- Cs2RbSrBr5 (P21): r2SCAN magnetic moment 0.00 μB/atom
- AgScTi2Te6 (P-31m): r2SCAN+rVV10 density 6.21 g/cm³, energy above competing phases 25 meV/atom, cohesive energy 4.07 eV/atom, states at Fermi level 0.28 per eV per atom
- zinc-blende GaAs (F-43m), at 1.5 GPa: GW (G0W0 from PBE) calculated smallest direct gap 1.167 eV [observed: GaAs (zincblende, F-43m) at ambient pressure: band gap 1.42 eV (300 K, spectroscopic ellipsometry)]
- Cs4Cu2PdS6 (C2/m): r2SCAN density 3.80 g/cm³, cohesive energy 3.35 eV/atom
- K2CuCrF6 (Fm-3m): r2SCAN+U formation energy -2.73 eV/atom
- Al2BAs3 (P3m1): PBEsol volume 19.8 Å³/atom
- K2CuP (Cmcm): PBEsol shear modulus (Hill average) 12.05 GPa, Young's modulus (Hill average) 31.19 GPa, Poisson's ratio (Hill average) 0.295, longitudinal speed of sound in a polycrystal 3.833 km/s, transverse speed of sound in a polycrystal 2.067 km/s
- LiZnVO4 (Cmcm): r2SCAN formation energy -2.24 eV/atom